{"compound": "YRu2P2", "space_group": "I4/mmm", "method": "r²SCAN", "volume [Å^3/atom]": 15.6}
{"compound": "NaH2As3O9", "space_group": "P-1", "method": "r²SCAN", "volume [Å^3/atom]": 11.6, "measured": "volume = 11.56 Å³/atom (diffraction)"}
{"compound": "LuMoO4Br", "space_group": "P-1", "method": "HSE", "volume [Å^3/atom]": 17.4}
{"compound": "Mg5ZnO6", "space_group": "P-3m1", "system": "+1.5% biaxial strain in the (0001) plane", "method": "rigid-ion Morse (force field)", "volume [Å^3/atom]": 9.6}
{"compound": "BiInO3", "space_group": "R-3", "method": "GGA-PBEsol", "volume [Å^3/atom]": 14.4, "measured": "BiInO3 (Pna21): volume = 13.99 Å³/atom (diffraction)"}
{"compound": "FrAuS2", "space_group": "Cmcm", "method": "r2SCAN+rVV10", "volume [Å^3/atom]": 38.2}
{"compound": "Sr2YBiCu2O7", "space_group": "Ima2", "method": "r2SCAN+U", "volume [Å^3/atom]": 13.8}
{"compound": "Zr2GaC MAX phase", "method": "PET-MAD-S 1.6 (machine-learned potential)", "volume [Å^3/atom]": 17.0}
{"compound": "rock-salt InAs", "space_group": "Fm-3m", "system": "at 1 GPa", "method": "HSE", "volume [Å^3/atom]": 22.5, "measured": "InAs (F-43m) at ambient pressure: volume = 27.79 Å³/atom (diffraction)"}
{"compound": "Co2NiCuAl2In2", "space_group": "Pmm2", "system": "1 + 1 superlattice", "method": "GGA-PBEsol", "volume [Å^3/atom]": 13.5}
{"compound": "1T-HfSe2", "system": "-1.6% uniaxial strain parallel to [1-100]", "method": "LDA", "volume [Å^3/atom]": 22.9}
{"compound": "La3CSb", "space_group": "Pm-3m", "method": "r2SCAN+rVV10", "volume [Å^3/atom]": 27.6}